In the gas phase, gadolinium (Gd) has a first electron affinity of 20 kJ/mol as a free atom.

In the gas phase, tellurium (Te) has a first electron affinity of 190 kJ/mol as a free atom.

Beryllium (Be) has no positive first electron affinity: its atomic anion is unbound.

Chromium (Cr)'s first electron affinity is 65 kJ/mol.